compound & symmetry & system & functional & remark & result \\
\hline
ordered AlP$_{0.5}$Sb$_{0.5}$ & P$\bar{4}$m2 & uniaxially strained by +2.4% along [110], zero transverse strain & GGA-PBEsol & - & total energy per atom referenced to zero strain 4.283 meV per atom; stress along the uniaxial loading direction (positive for tension) 2.366 GPa \\
Mn$_3$Ni$_8$Al$_5$ & Pm$\bar{3}$m & - & r²SCAN & - & density 6.70 g cm⁻³; cohesive energy per atom 4.59 eV atom⁻¹; DOS at E$_F$ 0.636 per eV per atom \\
c-BN & - & -4.5% biaxial strain in (001), no Poisson relaxation & PBE+D3(BJ) & - & lowest zone-center optical phonon frequency (negative if imaginary) 1153 cm-1 \\
3R-WS2 & R3m & sheet, 3 layers & PBE+D3(BJ) & - & energy of cleavage 0.58 J/m^2 \\
ThNi$_9$Si$_4$ & I4$_1$/amd & - & r²SCAN & - & magnetic moment per atom 0.00 μB/atom \\
PtTe & R$\bar{3}$m & pH: 7 & a Pourbaix diagram (r2SCAN+rVV10, with tabulated energies of ions and oxides) & - & Pourbaix decomposition energy at pH 7 and 1.23 V 2.03 eV atom⁻¹; atomic fraction lost to dissolution or gas evolution at pH 7 and 1.23 V (excluding O and H) 50 %; volume ratio of oxygen-containing solid products to the parent phase at pH 7 and 1.23 V 0.7 \\
LiCaSb & P$\bar{6}$2m & carriers: both & a calculation of masses (PBEsol's bands fitted to HSE06's, with spin-orbit coupling) & - & min[E$_{CB2}$(k) − E$_{CB1}$(k)] for k near the CBM (HSE06) 0.02 eV; average effective mass of holes with the HSE06 hybrid functional 0.40 mₑ; m$_h$* in the lightest direction (HSE06) 0.25 mₑ; largest eigenvalue of the HSE06 hole effective mass tensor 0.57 mₑ; HSE06 hole DOS mass 0.39 mₑ; assured hole density-of-states effective mass (HSE06) 0.39 mₑ \\
Cd$_5$Au$_2$I$_{10}$Br$_2$ & C2 & - & GGA-PBE & - & calculated E$_g$^dir 2.87 eV \\
Ti$_2$CAl MAX phase & - & - & GGA-PBE & - & average DOS within approximately ±0.2 eV of the Fermi level 0.342 states/eV per atom \\
ZnTe doped to 10^18.06 cm⁻³ with arsenic, grown at 1000 °C in 10^−1 bar of hydrogen with the anion chemical potential a fraction 0.48 of the way from the anion-poor to the anion-rich limit, and subsequently annealed at 500 °C & - & - & VASP (PBEsol with hybrid band edges) & in holes, at the solubility limit & base-10 logarithm of the doping limit per cm³ 19.26 \\
LaCo$_{12}$B$_6$ & R$\bar{3}$m & - & r²SCAN & - & density 7.97 g cm⁻³; cohesive energy per atom 5.39 eV atom⁻¹; DOS at E$_F$ 0.53 per eV per atom \\
TaSiC2 & R-3m & - & PET-MAD-S 1.6 (machine-learned potential) & - & bulk elastic modulus 262 GPa \\